First-principles data

r2SCAN+rVV10 gives BiSn5Se6 (C2/m) a mean atomic volume of 27.0 Å³/atom. DFT-HSE06 predicts that Cr3Pt3Au2 (Cmmm) (remark: not the ground state) has a mean atomic volume of 15.8 Å³/atom. DFT-PBEsol predicts that Ge4SSeTe2 (R3m) (under biaxial strain of -1% in the (0001) plane) has a mean atomic volume of 23.1 Å³/atom. MACE-MPA-0 (machine-learned potential) predicts that Ga2Al2B2Sb3P3 (C2) has a mean atomic volume of 21.2 Å³/atom. DFT-r2SCAN gives Sr2MnWO6 (P21/c) a mean atomic volume of 12.8 Å³/atom. Experiment gives it a volume of 12.92 Å³/atom (diffraction). DFT-r2SCAN gives Li5SiP3 (Cc) a mean atomic volume of 17.1 Å³/atom. DFT-r2SCAN gives Cd5S2Se3 (Imm2) a mean atomic volume of 27.5 Å³/atom. SevenNet-l3i5 (machine-learned potential) gives PtCoO2 (R-3m) (at 10 GPa) a mean atomic volume of 10.3 Å³/atom. PET-OMat-S (machine-learned potential) gives Cu3AsSe3S (R3m) a mean atomic volume of 21.2 Å³/atom. MACE-MPA-0 (machine-learned potential) gives IrRhZnGa (F-43m) (under biaxial strain of -3% in the (110) plane) a mean atomic volume of 13.4 Å³/atom. DFT-r2SCAN predicts that Ca2YS3 (Immm) has a mean atomic volume of 22.2 Å³/atom. DFT-r2SCAN predicts that MgTi2Au (P42/mmc) has a mean atomic volume of 17.1 Å³/atom.